La3MnC3 (Cmcm, orthorhombic); DFT (r2SCAN); net magnetization: 0.00 μB/atom
InBN2 (I-42d, tetragonal); DFT (r2SCAN); net magnetization: 0.00 μB/atom
ZnMn4S8 (F-43m, cubic); DFT (r2SCAN); net magnetization: 1.08 μB/atom
MgIr2PtGe2 (Pnma); DFT (r2SCAN); net magnetization: 0.00 μB/atom
Mo4FeB3 (I4/mcm, tetragonal); DFT (r2SCAN); net magnetization: 0.00 μB/atom
MnRhCuSn (F-43m, cubic); DFT (r2SCAN); net magnetization: 1.04 μB/atom
SrMoF6 (C2/m, monoclinic), +1.5% biaxial strain in the (100) plane, other dimensions held; DFT-PBEsol; net magnetization: 0.25 μB/atom
Ca8YBiS4F14 (P4mm, tetragonal); r2SCAN+rVV10; net magnetization: 0.00 μB/atom
In2MoO5 (Immm, orthorhombic); r2SCAN+U; net magnetization: 0.00 μB/atom
Rh3PtSn (P-1); DFT (r2SCAN); net magnetization: 0.14 μB/atom
Ni6ZnAl (P-6m2); DFT (r2SCAN); net magnetization: 0.30 μB/atom
La8Sn5S (I-4); DFT (r2SCAN); net magnetization: 0.13 μB/atom
Nd4Si2O7Se3 (I4_1/amd, tetragonal); DFT (r2SCAN) (remark: 4f moments left out); net magnetization: 0.00 μB/atom
SrNiF4 (I4/mcm, tetragonal); r2SCAN+U; net magnetization: 0.33 μB/atom
Li5SiP3 (P2_1/c, monoclinic); hybrid DFT (HSE06); net magnetization: 0.00 μB/atom
Cu2Sb-type manganese aluminum germanide (P4/nmm, tetragonal), +1% uniaxial strain along [001]; PBEsol+SOC; net magnetization: 0.71 μB/atom [measured: unstrained MnAlGe (Cu2Sb type, P4/nmm): saturation moment per atom 0.567 μB (spontaneous moment)]
Na2FeAlMo2O10 (P-6m2, hexagonal); DFT (r2SCAN); net magnetization: 0.00 μB/atom
Mn3MoO6 (R3, rhombohedral); hybrid DFT (HSE06); net magnetization: 0.00 μB/atom
D022-MgAl3; DFT (r2SCAN); net magnetization: 0.00 μB/atom
Co8N (Fm-3m, cubic), +4.5% shear strain between [001] and [110]; DFT (LDA); net magnetization: 1.19 μB/atom
NaCuSe2 (Pnnm, orthorhombic); r2SCAN+rVV10; net magnetization: 0.00 μB/atom
CmPd3 (Pm-3m), -1.5% uniaxial strain along [110]; DFT (r2SCAN); net magnetization: 0.00 μB/atom
vanadium(IV) sulfide (P-6m2, hexagonal), on the lattice of MoS2; r2SCAN+D3(BJ); net magnetization: 0.33 μB/atom
La4Ga6O15 (Ima2, orthorhombic); DFT (r2SCAN); net magnetization: 0.00 μB/atom
dichromium tritelluride (P-31c, trigonal); DFT (r2SCAN); net magnetization: 1.21 μB/atom [measured: net moment 0.8 μB/atom (from magnetisation measurements)]
manganic fluoride (Pm-3m, cubic); r2SCAN+U; net magnetization: 1.00 μB/atom
Mn2GeCl6 (C2/m), spins up-up-down-down; hybrid DFT (HSE06); net magnetization: 0.00 μB/atom
Ir4BeB3 (I4/mcm); DFT-PBEsol; net magnetization: 0.00 μB/atom
Bi3Ge3O11 (Pn-3, cubic); DFT (r2SCAN) (remark: the magnetic order is undecided); net magnetization: 0.03 μB/atom